First-principles data

Formula	Space group	Method	Result	observed
TlCuMn2Te3	Amm2	r2SCAN+rVV10	density 6.68 g/cm^3; ΔE vs. competing phases 97 meV atom⁻¹; atomization energy per atom 3.30 eV atom⁻¹	-
TiMn2N	P4/nmm	r2SCAN+rVV10	density 6.20 g/cm^3; ΔE vs. competing phases 49 meV atom⁻¹; atomization energy per atom 5.12 eV atom⁻¹; DOS at the Fermi level 0.53 per eV per atom	-
Co2NiP6	P21/c	r2SCAN	density 5.07 g/cm^3; ΔE vs. competing phases 17 meV atom⁻¹; atomization energy per atom 4.32 eV atom⁻¹; DOS at the Fermi level 0.03 per eV per atom	-
LaBN	Cmcm	r2SCAN	density 6.33 g/cm^3; atomization energy per atom 6.19 eV atom⁻¹; DOS at the Fermi level 0.273 per eV per atom	-
orthorhombic CsReO4	-	r2SCAN+rVV10	density 5.48 g/cm^3; ΔE vs. competing phases -196 meV atom⁻¹; atomization energy per atom 5.43 eV atom⁻¹	density = 4.99 g/cm³ (orthorhombic H0_4)
Er2NiBi2	P-4m2	LDA	density 11.23 g/cm^3; DOS at the Fermi level 0.15 per eV per atom	-
Mg2Ti3N5	I41/a	r2SCAN	density 4.54 g/cm^3; ΔE vs. competing phases 17 meV atom⁻¹; atomization energy per atom 5.77 eV atom⁻¹; DOS at the Fermi level 0.22 per eV per atom	-
Sm3SnC	Pm-3m	r2SCAN	density 7.65 g/cm^3; ΔE vs. competing phases -72 meV atom⁻¹; DOS at the Fermi level 0.39 per eV per atom	-
Ag2PdO2	Immm	r2SCAN+rVV10	density 8.81 g/cm^3; ΔE vs. competing phases 29 meV atom⁻¹; atomization energy per atom 3.64 eV atom⁻¹	-
Ca2CrNbO6	P21/c	r2SCAN+U	density 4.65 g/cm^3; ΔE vs. competing phases -36 meV atom⁻¹	-
La3DyFe4O12	Pm	r2SCAN+U	density 6.88 g/cm^3; ΔE vs. competing phases 12 meV atom⁻¹	-
MoTc	Pm-3m	r2SCAN	density 10.73 g/cm^3; ΔE vs. competing phases 71 meV atom⁻¹; atomization energy per atom 5.88 eV atom⁻¹; DOS at the Fermi level 1.12 per eV per atom	-
antiperovskite Mn3NiN	Pm-3m	r2SCAN+rVV10	density 6.84 g/cm^3; atomization energy per atom 4.41 eV atom⁻¹; DOS at the Fermi level 0.57 per eV per atom	-
Y2MgZn2	Cmmm	PBE	density 4.72 g/cm^3; ΔE vs. competing phases 31 meV atom⁻¹; atomization energy per atom 2.71 eV atom⁻¹; DOS at the Fermi level 1.05 per eV per atom	-
SrPtAl	P-6m2	PBEsol	density 7.086 g/cm^3; average nearest-neighbour interatomic distance 2.766 Å; lattice parameter a 4.266 Å; lattice constant c 4.605 Å; average nearest-neighbor distance around Sr (CN = 12) 3.372 Å	-
Ta3Nb4V	Im-3m	r2SCAN	density 11.32 g/cm^3; ΔE vs. competing phases 51 meV atom⁻¹; atomization energy per atom 6.76 eV atom⁻¹; DOS at the Fermi level 1.02 per eV per atom	-
MgZnP2	P4/mmm	r2SCAN	density 3.64 g/cm^3; ΔE vs. competing phases 476 meV atom⁻¹; atomization energy per atom 2.55 eV atom⁻¹; DOS at the Fermi level 0.59 per eV per atom	-
wilkmanite (Ni3Se4)	C2/m	r2SCAN+rVV10	density 7.00 g/cm^3; ΔE vs. competing phases 34 meV atom⁻¹; atomization energy per atom 3.99 eV atom⁻¹; DOS at the Fermi level 0.42 per eV per atom	density = 6.96 g/cm³ (wilkmanite, X-ray density)
Ca3Ni4Ga4	I-43m	r2SCAN+rVV10	density 5.41 g/cm^3; ΔE vs. competing phases -34 meV atom⁻¹; atomization energy per atom 3.99 eV atom⁻¹; DOS at the Fermi level 0.40 per eV per atom	-
Sr2Pb	Pnma	PBEsol	density 5.628 g/cm^3; average nearest-neighbour interatomic distance 3.376 Å; lattice parameter a 8.231 Å; unit-cell parameter b 5.434 Å; lattice constant c 10.09 Å; Pb-site bond length averaged over the 9 nearest neighbours 3.553 Å	a = 8.445, b = 5.391, c = 10.139 Å (diffraction, on the paper's own axes)
AsTeI	Pmn21	r2SCAN+rVV10	density 5.63 g/cm^3; ΔE vs. competing phases 44 meV atom⁻¹; atomization energy per atom 2.42 eV atom⁻¹	-
LiCa4C6N3	R3m	r2SCAN	density 2.56 g/cm^3; atomization energy per atom 5.60 eV atom⁻¹	-
Ni3Os2O8	P1	r2SCAN+U	density 8.47 g/cm^3; ΔE vs. competing phases 63 meV atom⁻¹	-
La3Rh5B3	Pmm2	r2SCAN	density 8.51 g/cm^3; atomization energy per atom 5.92 eV atom⁻¹; DOS at the Fermi level 0.33 per eV per atom	-